At the r2SCAN+rVV10 level, tetragonal CaRaSbH [P4/nmm] shows a net spin moment of 0.00 μB/atom.
At the r2SCAN meta-GGA level, tetragonal Mg4BaGe3 [P4/mmm] shows a G of 44.8 GPa and a Young's modulus of 104 GPa.
According to r2SCAN, for the best-conducting or the mean polarisation, cubic PtZrCa [F-43m] has a first plasmon energy Ep (best-conducting or mean polarisation) of 3.42 eV.
According to VASP (PBEsol with hybrid band edges), CuGaSe2 with 10^19 magnesium dopant atoms per cubic centimetre, synthesized at 400 °C with the anion share set to 1 and the copper share to 0.1 has a log₁₀ of the hole density in cm⁻³ of 16.03.
According to r2SCAN+rVV10, monoclinic VO2F [Cc] has a density ρ of 3.66 g cm⁻³ and a cohesive energy (E_coh) of 5.55 eV atom⁻¹.
According to PET-OMAD-S (machine-learned potential), trigonal ZnPb2Te3 [P-3m1] (remark: without LO-TO splitting) has a highest optical phonon frequency at Γ of 126 cm-1.
Experiment gives Cu (Fm-3m) a shear modulus of 45 GPa (approximate), a Young's modulus of 123 GPa (approximate value), a C11 of 176.2 GPa (single crystal, extrapolated to 0 K) and a C12 of 122.1 GPa (single crystal, 298 K). According to GGA-PBEsol, Cu has a mean density of states in a window of roughly ±0.2 eV centred on EF of 0.299 states/eV per atom, an average electron speed at the Fermi level of 10.87 10⁵ m/s, a Voigt–Reuss–Hill shear modulus of 60.30 GPa, a VRH-averaged elastic modulus E of 161.7 GPa, an elastic stiffness coefficient c11 of 210.3 GPa and an elastic stiffness coefficient c12 of 148.7 GPa.
Measurements on Cr (Im-3m) find a volume of 11.99 Å³/atom (diffraction). According to GGA-PBEsol, alpha-Cr has a volume per atom of 11.1 Å^3/atom.
According to r2SCAN+rVV10, tetragonal MoCs2Cl6 [I4/mmm] has a computed E_gap of 0.30 eV.
According to r2SCAN+D4, zinc blende AgI has a net spin moment of 0.00 μB/atom.
Measurements on GaPtLi2 (F-43m) find a volume of 13.97 Å³/atom (diffraction). At the r2SCAN meta-GGA level, cubic GaPtLi2 [F-43m] shows a volume per atom of 13.6 Å^3/atom.
At the PET-MAD-S 1.6+D3(BJ) (machine-learned potential) level, a 2D form of monoclinic Mo3WSSe7 [Cm] (1L) shows a cleavage energy Ecl of 0.45 J/m².
At the a calculation of effective masses (r2SCAN on HSE06's structure, without spin-orbit coupling) level, rhombohedral TaSn2AlO6 [R3m] shows an energy separation between the VBM and the opposite-spin valence band edge of 0.00 eV.
At the PET-OMat-S+D3(BJ) (machine-learned potential) level, a 2D form of GaInSTe (double layer, interlayer rotation 180°, S at the Te top site) shows a binding energy per unit area between the two layers of 0.188 J/m².
According to r2SCAN meta-GGA, tetragonal AgIr2W [P4/mmm] has an elastic stiffness coefficient c13 of 168.7 GPa, an elastic stiffness coefficient c33 of 307.2 GPa, an elastic stiffness coefficient c44 of 104.1 GPa, a Drude ħω_p (rms average over x, y and z) of 7.157 eV, an in-plane Drude plasma frequency of 7.771 eV and an ωp ∥ c of 5.735 eV.
Measurements on WSc6O12 (R-3) find a formation enthalpy of -6577.2 kJ/mol. At the r2SCAN meta-GGA level, rhombohedral WSc6O12 [R-3] shows a formation energy per atom of -3.56 eV atom⁻¹.
At the r2SCAN+rVV10 level, monoclinic V3Te4 [C2/m] (remark: the magnetic order is undecided) shows a net spin moment of 0.00 μB/atom.
According to HSEsol, rosiaite (PbSb2O6) has a formation energy per atom of -1.46 eV atom⁻¹.
At the r2SCAN meta-GGA level, Mn2Ru [Pnma] shows a computed E_gap of 0.00 eV.
According to GGA-PBEsol, orthorhombic AlPt [Pnma] has a mean density of states in a window of roughly ±0.2 eV centred on EF of 0.299 states/eV per atom, a Voigt–Reuss–Hill shear modulus of 60.83 GPa, a VRH-averaged elastic modulus E of 162.2 GPa, a Hill-averaged Poisson ratio of 0.333, a polycrystalline longitudinal elastic wave velocity vl of 4.465 km/s and a transverse wave speed cT in a polycrystalline solid of 2.234 km/s.
At the HSE06 hybrid DFT level, triclinic Cl6O4F8 [P-1] shows a computed Eg^dir of 3.39 eV.
At the GGA-PBEsol level, tetragonal AlCuAgNb [P4mm] shows a mean ρ0 × λ over crystal directions of 14.27 10⁻¹⁶ Ω m², a basal-plane ρλ of 12.01 10⁻¹⁶ Ω m², a ρλ figure of merit for c-axis transport of 22.88 10⁻¹⁶ Ω m², a Hill-averaged Poisson ratio of 0.308, a polycrystalline longitudinal elastic wave velocity vl of 5.431 km/s and a transverse wave speed cT in a polycrystalline solid of 2.861 km/s.
According to r2SCAN+rVV10, monoclinic Pb3PO2F7 [Pm] has a density ρ of 7.22 g cm⁻³, an E_hull (compound itself excluded from the hull) of 25 meV per atom and a cohesive energy (E_coh) of 4.44 eV atom⁻¹.
At the GGA-PBE level, tetragonal BiCaCs [P4/nmm] shows a density ρ of 4.55 g cm⁻³ and a cohesive energy (E_coh) of 2.46 eV atom⁻¹.